{"formula": "tetragonal LiLuF4", "sg": "I4/mcm", "xc": "r2SCAN", "D_calc [g/cm³]": 6.24, "formation energy ΔEcp relative to the most competing phases [meV atom⁻¹]": 34, "E_coh [eV per atom]": 5.54, "expt.": "LiLuF4 (scheelite, I41/a): density = 6.186 g/cm³ (300 K)"}
{"formula": "orthorhombic YAlSi", "sg": "Cmcm", "xc": "r2SCAN", "resistivity ρ at 300 K [micro-ohm cm]": 16}
{"formula": "tetragonal NaLiGa2Te4", "sg": "I-4", "xc": "HSEsol", "magnetic moment per atom [μB per atom]": 0.0}
{"formula": "tetragonal ScInN2", "sg": "P-4m2", "xc": "PBE", "V/N [Å3/atom]": 15}
{"formula": "1T-VI2", "xc": "r2SCAN", "largest atomic magnetic moment [μB]": 2.67, "saturation magnetization [T]": 0.00, "energy change from FM to the most stable non-FM ordering [meV per magnetic atom]": -4}
{"formula": "rhombohedral KMnCrCl6", "sg": "R3", "xc": "PBE", "D_calc [g/cm³]": 2.64, "formation energy ΔEcp relative to the most competing phases [meV atom⁻¹]": 91, "E_coh [eV per atom]": 3.21}
{"formula": "ScGa", "sg": "Cmcm", "xc": "r2SCAN", "remark": "the magnetic order is undecided", "magnetic moment per atom [μB per atom]": 0.1}
{"formula": "RbO3Cl", "sg": "R3m", "xc": "r2SCAN", "V/N [Å3/atom]": 17, "expt.": "volume = 17.51 Å³/atom (diffraction)"}
{"formula": "rhombohedral Lu2PtI2", "sg": "R-3m", "xc": "r2SCAN+rVV10", "ΔHf [eV per atom]": -1.4}
{"formula": "orthorhombic TiO(SO4)", "sg": "Pnma", "xc": "HSE06", "theoretical band gap [eV]": 3.8}
{"formula": "tetragonal Pt5GeP", "sg": "P4/mmm", "xc": "r2SCAN", "theoretical band gap [eV]": 0.0}
{"formula": "orthorhombic K3Na2Mn3F12", "sg": "Pmm2", "xc": "r2SCAN+U", "largest atomic magnetic moment [μB]": 4.08, "saturation magnetization [T]": 0.21, "magnitude of the spin polarisation of the Fermi-level density of states [%]": 21, "energy change from FM to the most stable non-FM ordering [meV per magnetic atom]": -12}
{"formula": "tetragonal Pb4Hf2TiSnO12", "sg": "I4mm", "xc": "MACE-MPA-0+D3(BJ) (machine-learned potential)", "highest Γ-point phonon frequency of the simulation cell [cm^-1]": 777.3, "ΔE_mix vs. P4mm Pb2HfTiO6 and P4mm Pb2HfSnO6 [meV atom⁻¹]": 2.127}
{"formula": "cubic Cs2MgGeF6", "sg": "Fm-3m", "xc": "r2SCAN+rVV10", "bulk modulus B0 [GPa]": 69}
{"formula": "tetragonal TiTaC2", "sg": "P4/mmm", "xc": "PBEsol", "(ρλ)_avg over directions [10⁻¹⁶ Ω m²]": 9.353, "basal-plane ρλ [10⁻¹⁶ Ω m²]": 9.335, "bulk resistivity × MFP, c direction [10⁻¹⁶ Ω m²]": 9.389, "Poisson's ratio (Voigt–Reuss–Hill average)": 0.202, "vL (polycrystal) [km/s]": 7.830, "shear sound speed (polycrystalline) [km/s]": 4.784}
{"formula": "hexagonal Na4BiH", "sg": "P-6", "xc": "r2SCAN", "ΔHf [eV per atom]": -0.3}